Simulation summary

CaRh3GaSi (space group P-6m2, no. 187) was studied in DFT (r2SCAN), where its mean Bader charge on calcium atoms equals 1.45 e, its mean Bader charge on rhodium atoms equals -0.84 e, its mean Bader charge on gallium atoms equals 0.37 e and its mean Bader charge on silicon atoms equals 0.70 e.
SrIn2S4 (space group Cccm, no. 66) was studied in r2SCAN+rVV10, where its single-crystal elastic constant C44 equals 19.3 GPa, its single-crystal elastic constant C55 equals 16.3 GPa and its single-crystal elastic constant C66 equals 20.3 GPa.
Zr12Co6In (space group Im-3, no. 204) was studied in DFT (r2SCAN), where its Fermi-level density of states equals 1.09 per eV per atom.
Within DFT (r2SCAN), CaInClBr2 (space group Cmcm, no. 63) is found to have a hole eff. mass (directional harmonic avg.) of 1.316 m₀.
Ca2LuRuO6 (space group P21/c) was studied in DFT (r2SCAN), where its bulk modulus B0 equals 160 GPa.
Free carriers (electrons) in antiperovskite Rb3AuO was studied in HSE06 + SOC, where its peak τ-scaled power factor σS²/τ at 300 K equals 8.6 ×10¹⁰ W/(m K² s), its peak τ-scaled power factor σS²/τ at 600 K equals 24 ×10¹⁰ W/(m K² s) and its peak τ-scaled power factor σS²/τ at 900 K equals 43 ×10¹⁰ W/(m K² s).
Within PET-OMat-S (machine-learned potential), LaPt5P (space group P4/mmm, no. 123) is found to have a minimum optical phonon frequency ω_min at the Γ point (imaginary modes negative) of 53.95 1/cm.
Within DFT (r2SCAN), MgTi2Pd9 (space group P4/mmm) is found to have a colour parameter L* of 84, an a* (CIELAB colour) of 5, a yellowness (b*) of 2 and a chroma C* of 5.
Within hybrid DFT (HSE06), NiAs-type AlAs (space group P63/mmc) (-1% uniaxial strain along [0001]) is found to have a computed electronic band gap of 0.00 eV. Experimentally, unstrained AlAs (zincblende, F-43m) has a band gap of 2.15 eV (298 K).
Within MACE-MPA-0 (machine-learned potential), Ba2MgSeO6 (space group Fm-3m, no. 225) (-1.2% biaxial strain in the (001) plane) is found to have an elastic strain energy of 2.089 meV per atom and a mean in-plane normal stress in the tension-positive convention of -2.184 GPa.
BiAsO4 (space group P2_1/c, no. 14) was studied in r2SCAN+rVV10, where its ρ equals 7.26 g/cm^3, its energy above the lowest-energy combination of other phases equals 9 meV per atom and its E_coh equals 4.33 eV/atom. Experiment gives it a density of 7.21 g/cm³ (rooseveltite, monazite type, from X-ray cell).
NbRu2 (space group Fd-3m) was studied in MACE-MPA-0 (machine-learned potential), where its bulk modulus B0 equals 216 GPa.
Within GW (G₀W₀@r2SCAN), Al2SiS (space group I-42d, no. 122) is found to have a computed electronic band gap of 1.99 eV.
a (110)-oriented CaInAlS4 surface (space group Cmcm, no. 63) (terminated by InAl over S) was studied in DFT (r2SCAN), where its direction-averaged surface stress (tensile positive) equals 0.4 N/m.
Within DFT (r2SCAN), Cd2SnGeP4 (space group I-4) is found to have a total magnetic moment per atom of 0.00 μB/atom.
V_{Sb} in TlSbP2S6 (space group P2_1, no. 4) was studied in r2SCAN+rVV10 with HSE06 band edges, where its (−/3−) CTL above the VBM equals 0.89 eV, its (−/3−) CTL below the CBM equals 1.75 eV, its (3−/4−) CTL above the VBM equals 2.52 eV and its (3−/4−) CTL below the CBM equals 0.11 eV.
ordered Mo0.5W0.5N2 (space group P-6m2, no. 187) (1 + 1 superlattice) was studied in optB86b-vdW, where its hole eff. mass (directional harmonic avg.) equals 0.437 m₀.
Within r2SCAN+rVV10 with HSE06 band edges, F_{Te} in AgZnGaTe3 (space group Cm, no. 8) (site 2a at 0.5 0 0.73) is found to have a (+/−) CTL above the VBM of 0.47 eV and a (+/−) CTL below the CBM of 0.51 eV.
Nb3VO8 (space group C2/m) was studied in r2SCAN-L, where its total magnetic moment per atom equals 0.16 μB/atom.
Within DFT (r2SCAN), Ba2LaBiO6 (space group I4/m, no. 87) is found to have a ρ of 7.00 g/cm^3.
Ca3Pd2Si2 (space group Pbcm, no. 57) was studied in DFT (r2SCAN), where its avg. Bader vol. (Ca) equals 14.5 Å^3, its avg. Bader vol. (Pd) equals 25.8 Å^3 and its avg. Bader vol. (Si) equals 27.9 Å^3.
Within DFT (r2SCAN), CaLaNi8C2 (space group P6/mmm, no. 191) is found to have a Vzz at the Ca nucleus of 3.90 ×10²¹ V/m², a Ca quadrupolar asymmetry parameter ηQ of 0.00, a size of the Ca NMR quadrupolar coupling CQ of 3.85 MHz, a highest Ca NQR frequency of 0.824 MHz, a Vzz at the La nucleus of 9.55 ×10²¹ V/m² and a La quadrupolar asymmetry parameter ηQ of 0.00.
Within r2SCAN+rVV10 with HSE06 band edges, I4/mmm TiAl3(112) on R3c LiTaO3(11-20) (remark: this method failed a lab check: a barrier's change between two metals on one substrate) is found to have an electron injection barrier of 0.79 eV and a hole injection barrier of 4.46 eV.
La2RuSn2 (space group C2/m) was studied in DFT (r2SCAN), where its total spin moment M_spin with spin–orbit coupling (SOC) equals 0.42 μB per formula unit.
The (110) surface of MgS2 (space group Pa-3) (8.6 Å film) was studied in TPSS (remark: doubtful: it includes the strain energy of another functional's geometry), where its surface energy γ equals 0.75 J m⁻².
LaFeSnO5 (space group P-1, no. 2) was studied in r2SCAN+U+rVV10, where its total magnetic moment per atom equals 0.00 μB/atom.
Within DFT (r2SCAN), Cm3AsS5Cl2 (space group Cc, no. 9) is found to have an abs(ms) on Cm (SOC) of 6.54 μ_B and a total spin moment M_spin with spin–orbit coupling (SOC) of 6.83 μB per formula unit.
Within r2SCAN+rVV10, AsTeS2 (space group P1, no. 1) (at 300 K) is found to have an isochoric heat capacity per unit volume of 1.31 MJ/(m³ K) and a cubic-to-harmonic force ratio in percent at classical thermal displacements of 18.
a (010)-oriented Na2CN2 surface (space group C2/m, no. 12) (4.9 Å film) was studied in DFT-LDA, where its CBM depth below vacuum equals 2.01 eV.
Within r2SCAN+U, double perovskite Ca2MnReO6 (space group P21/c) is found to have a Mn atomic magnetic moment μ(Mn) of 4.10 μ_B and a Re atomic magnetic moment μ(Re) of -0.35 μ_B. Experiment gives it an ordered moment of 4.35 μB (for Mn, at 2 K, by neutron diffraction, on a powder) and an ordered moment of 0.22 μB (monoclinic double perovskite, for Re, 2 K, neutron powder diffraction).
Ti8Co3Ag (space group P4/mmm, no. 123) was studied in MS-PBEl, where its total magnetic moment per atom equals 0.15 μB/atom.
Mg4Au5Ga (space group P4/mmm) was studied in DFT (r2SCAN), where its interband part of Im ε(ω) at a photon energy of 0.5 eV equals 103, its interband part of Im ε(ω) at a photon energy of 0.75 eV equals 59, its interband part of Im ε(ω) at a photon energy of 1 eV equals 36, its interband part of Im ε(ω) at a photon energy of 1.25 eV equals 33, its interband part of Im ε(ω) at a photon energy of 1.5 eV equals 34 and its interband part of Im ε(ω) at a photon energy of 2 eV equals 16.